Reported measurements

[lab-measured] ScF3 (cubic, A-site-vacant perovskite, Pm-3m, 4 atoms per cell): unit cell volume = 64.48 Å³
[lab-measured] Ti3AlC2 (312 MAX phase, P63/mmc, 12 atoms per cell, polycrystal, XRD Rietveld refinement): unit cell volume = 152.4 Å³
[lab-measured] SrMoO3 (Pm-3m, Z = 1, powder diffraction database): unit cell volume = 62.76 Å³
[lab-measured] Ca5P3O12F (P63/m, Z = 2, diffraction): unit cell volume = 523.6 Å³
[lab-measured] ScH13Cl2O7 (Pnnm, 92 atoms per cell, diffraction): unit cell volume = 966.8 Å³
[lab-measured] Cs (bcc, Im-3m, 2 atoms per cell): unit cell volume = 227 Å³
[lab-measured] SrTiO3 (cubic perovskite, Pm-3m, Z = 1): unit cell volume = 58.86 Å³
[lab-measured] Li2CoCl4 (low temperature orthorhombic, Cmmm, Z = 2, 3.5 K, neutron powder diffraction): unit cell volume = 261.4 Å³
[lab-measured] PtBi2 (trigonal layered, P31m, 9 atoms per cell, single crystal): unit cell volume = 230.3 Å³
[lab-measured] CaSb2O6 (P-31m, 9 atoms per cell): unit cell volume = 118.2 Å³
[lab-measured] DyNi2B2C (I4/mmm, 12 atoms per cell, 298 K): unit cell volume = 131.7 Å³
[lab-measured] Na2SO3 (P-3, Z = 2, single crystal, X-ray diffraction): unit cell volume = 159.5 Å³